First-principles data

Task: estimate the r²SCAN, for the best-conducting or the mean polarisation result for Li2Al [Cmcm].
Answer: energy of the first plasmon for the polarisation of highest conductivity or averaged over polarisations 1.42 eV

Task: estimate the DD-RSH-CAM with spin-orbit coupling result for Ba₂O₆SnZr [Fm3̄m].
Answer: calculated excess of the smallest direct bandgap over the fundamental bandgap at the DD-RSH-CAM level 0.00 eV

Task: estimate the HSE06 hybrid DFT result for GeO₃Ra [C2/c].
Answer: calculated bandgap energy 5.13 eV

Experimentally, unstrained RbCl (Fm-3m) has a volume of 35.60 Å³/atom (diffraction).
Task: estimate the DFT (PBE) result for RbCl [Pm-3m] (+3% biaxial strain in the (111) plane).
Answer: cell volume per atom 33.1 Å³/atom

Task: estimate the DFT-LDA result for L21 GaNi₂Sc.
Answer: compression modulus 163 GPa

Q: What does PBE+D3(BJ) give for a 2D form of NbSe₂ (niobium diselenide) [P6₃/mmc] (thickness 1 layer)?
A: The formation energy is -0.73 eV/atom.

Q: What does DFT (PBEsol) give for Al₂As₃Ga [I4̄m2]?
A: The cell length a is 4.019 Å, the c-axis length is 16.99 Å, the theoretical density is 4.218 g/cm³ and the average nearest-neighbor distance is 2.458 Å.

Q: What does r²SCAN+D3(BJ) give for a 2D form of BiSbSeTe₂ [P2/m] (thickness 1 layer) (remark: doubtful: the k-mesh, or the interpolation on it, may be too coarse)?
A: The energy of cleavage is 0.30 J m⁻².

Q: What does r²SCAN+rVV10 give for AsMnNTh [P4/nmm]?
A: The formation energy is -1.46 eV/atom.

Task: estimate the DFT (PBEsol) result for ordered PbTe₀.₅Se₀.₅ [P4/mmm].
Answer: cell volume per atom 30.9 Å³/atom

Q: What does r²SCAN+D4 give for AlSeBr [P21/c]?
A: The total magnetic moment per atom is 0.00 μ_B/atom.

Task: estimate the DFT (PBE) result for YbHgF4 [I41/amd].
Answer: formation energy -2.69 eV/atom